We ran TPSSh on CuCNSe (P63mc, no. 186) (using the CuCNS cell parameters) and found that its optical absorption threshold at 10 per micron is 3.913 eV, its reflectance R at λ = 589 nm is 16.37 %, its refractive index at a wavelength of 589 nm is 2.359, its extinction coefficient at 589 nm is 0.000, its refractive index at a wavelength of 193 nm is 1.736 and its extinction coefficient at 193 nm is 1.307.
We ran r2SCAN+D3(BJ) on TeO2H2 (P4/mmm) (on the lattice of TeO2F2) and found that its optical absorption threshold at 10 per micron is 5.806 eV, its reflectance R at λ = 589 nm is 5.769 %, its refractive index at a wavelength of 589 nm is 1.632, its extinction coefficient at 589 nm is 0.000, its refractive index at a wavelength of 193 nm is 1.775 and its extinction coefficient at 193 nm is 0.201.
When kesterite Cu2ZnGeS4 (I-4, no. 82) (uniaxially strained by -3% along [110], zero transverse strain) is calculated with r²SCAN, the optical absorption threshold at 10 per micron is 1.923 eV, the reflectance R at λ = 589 nm is 30.59 %, the refractive index at a wavelength of 589 nm is 3.239, the extinction coefficient at 589 nm is 0.835, the refractive index at a wavelength of 193 nm is 2.724 and the extinction coefficient at 193 nm is 1.389. When unstrained Cu2ZnGeS4 (I-4) is measured, the refractive index is 2.65 (at 886 nm, variable-angle spectroscopic ellipsometry).
We ran TPSS on Al2SeSCl2 (Pm, no. 6) and found that its optical absorption threshold at 10 per micron is 4.689 eV, its reflectance R at λ = 589 nm is 12.65 %, its refractive index at a wavelength of 589 nm is 2.104, its extinction coefficient at 589 nm is 0.000, its refractive index at a wavelength of 193 nm is 2.241 and its extinction coefficient at 193 nm is 1.524.
We ran r²SCAN on NaK3ZrSe2S2 (Cmm2) and found that its optical absorption threshold at 10 per micron is 3.658 eV, its reflectance R at λ = 589 nm is 7.609 %, its refractive index at a wavelength of 589 nm is 1.762, its extinction coefficient at 589 nm is 0.000, its refractive index at a wavelength of 193 nm is 1.192 and its extinction coefficient at 193 nm is 1.008.
We ran DD-PBE0 on MgHg2S3 (Cc, no. 9) and found that its optical absorption threshold at 10 per micron is 2.757 eV, its reflectance R at λ = 589 nm is 20.50 %, its refractive index at a wavelength of 589 nm is 2.620, its extinction coefficient at 589 nm is 0.277, its refractive index at a wavelength of 193 nm is 2.451 and its extinction coefficient at 193 nm is 1.008.
We ran r²SCAN on NaLiSc2S4 (P3m1, no. 156) (superlattice with 2/2 periodicity) and found that its optical absorption threshold at 10 per micron is 2.885 eV, its reflectance R at λ = 589 nm is 22.37 %, its refractive index at a wavelength of 589 nm is 2.795, its extinction coefficient at 589 nm is 0.000, its refractive index at a wavelength of 193 nm is 1.795 and its extinction coefficient at 193 nm is 1.668.
We ran revPBE0 on zinc-blende MgTe (ε_[111] = -1.5%, uniaxial) and found that its optical absorption threshold at 10 per micron is 4.937 eV, its reflectance R at λ = 589 nm is 14.69 %, its refractive index at a wavelength of 589 nm is 2.243, its extinction coefficient at 589 nm is 0.000, its refractive index at a wavelength of 193 nm is 2.233 and its extinction coefficient at 193 nm is 2.565.
When POCl3 (Pmn21) (at 1.5 GPa) is calculated with B3LYP, the optical absorption threshold at 10 per micron is 7.519 eV, the reflectance R at λ = 589 nm is 6.198 %, the refractive index at a wavelength of 589 nm is 1.663, the extinction coefficient at 589 nm is 0.000, the refractive index at a wavelength of 193 nm is 1.912 and the extinction coefficient at 193 nm is 0.000.
When Ag2InGaO4 (P312, no. 149) is calculated with M06-HF, the optical absorption threshold at 10 per micron is 11.64 eV, the reflectance R at λ = 589 nm is 6.653 %, the refractive index at a wavelength of 589 nm is 1.695, the extinction coefficient at 589 nm is 0.000, the refractive index at a wavelength of 193 nm is 1.790 and the extinction coefficient at 193 nm is 0.000.
We ran HSE06+D3(BJ) on ordered Hf0.75Zr0.25Se2 (R-3m, no. 166) and found that its optical absorption threshold at 10 per micron is 2.131 eV, its reflectance R at λ = 589 nm is 38.23 %, its refractive index at a wavelength of 589 nm is 4.198, its extinction coefficient at 589 nm is 0.408, its refractive index at a wavelength of 193 nm is 2.129 and its extinction coefficient at 193 nm is 1.811.
When Ba3As2S8 (P-3m1) (+0.75% biaxial strain in the (0001) plane) is calculated with PBEsol, the optical absorption threshold at 10 per micron is 2.857 eV, the reflectance R at λ = 589 nm is 23.20 %, the refractive index at a wavelength of 589 nm is 2.842, the extinction coefficient at 589 nm is 0.198, the refractive index at a wavelength of 193 nm is 2.042 and the extinction coefficient at 193 nm is 2.161.
We ran CAM-B3LYP on Sr3MoO6 (C2/m) and found that its optical absorption threshold at 10 per micron is 7.253 eV, its reflectance R at λ = 589 nm is 9.112 %, its refractive index at a wavelength of 589 nm is 1.865, its extinction coefficient at 589 nm is 0.000, its refractive index at a wavelength of 193 nm is 2.243 and its extinction coefficient at 193 nm is 0.000.
When Y2SiCrO8 (I-4, no. 82) (external pressure of 4 GPa) is calculated with r²SCAN, the optical absorption threshold at 10 per micron is 2.088 eV, the reflectance R at λ = 589 nm is 21.36 %, the refractive index at a wavelength of 589 nm is 2.614, the extinction coefficient at 589 nm is 0.486, the refractive index at a wavelength of 193 nm is 2.178 and the extinction coefficient at 193 nm is 0.498.
We ran PBEsol on K2MgCl2I2 (I4/mmm) (at 1.5 GPa) and found that its optical absorption threshold at 10 per micron is 5.102 eV, its reflectance R at λ = 589 nm is 10.97 %, its refractive index at a wavelength of 589 nm is 1.991, its extinction coefficient at 589 nm is 0.000, its refractive index at a wavelength of 193 nm is 2.651 and its extinction coefficient at 193 nm is 1.490.
We ran LAK on Ga4N3P (Cm, no. 8) and found that its optical absorption threshold at 10 per micron is 3.557 eV, its reflectance R at λ = 589 nm is 20.19 %, its refractive index at a wavelength of 589 nm is 2.625, its extinction coefficient at 589 nm is 0.121, its refractive index at a wavelength of 193 nm is 2.760 and its extinction coefficient at 193 nm is 1.566.